Simulation summary

Q: What does DFT (r2SCAN) give for Li6CoCl8 in Fm-3m?
A: The volume is 18 Å³/atom.
When it is measured, the volume is 17.99 Å³/atom (diffraction).

Task: estimate the PET-OMat-S (machine-learned potential) result for HfAuSn in F-43m, cubic.
Answer: volume 23 Å³/atom

Task: estimate the r2SCAN+rVV10 result for C22H28CuN2O10 in P-1, triclinic.
Answer: volume 9 Å³/atom

Task: estimate the DFT (r2SCAN) result for Y3In5 in Cmcm, orthorhombic.
Answer: volume 26 Å³/atom

Task: estimate the r2SCAN+D3 result for monazite-type strontium selenate.
Answer: volume 14 Å³/atom
Experimentally, SrSeO4 (P21/c) has a volume of 14.52 Å³/atom (diffraction).

Task: estimate the DFT (r2SCAN) result for Fe4Ni3Pt2 in I4/mmm, tetragonal.
Answer: volume 12 Å³/atom

Task: estimate the DFT-PBEsol result for Mg3Al2SiO8 in Cm, monoclinic.
Answer: volume 10 Å³/atom

Task: estimate the hybrid DFT (HSE06) result for HfMnAu4 in C2/m.
Answer: volume 18 Å³/atom

Q: What does DFT (r2SCAN) give for YMg2CuAu4 in R-3m, rhombohedral?
A: The volume is 19 Å³/atom.

Task: estimate the PET-MAD-S 1.6 (machine-learned potential) result for HfTiTl4Al6 in I-42m, tetragonal.
Answer: volume 20 Å³/atom

Task: estimate the DFT (r2SCAN) result for MgTi2O2(PO4)2 in Fdd2, orthorhombic.
Answer: volume 12 Å³/atom

Q: What does hybrid DFT (HSE06) give for In2Ga2BNP4 in Cm, monoclinic?
A: The volume is 18 Å³/atom.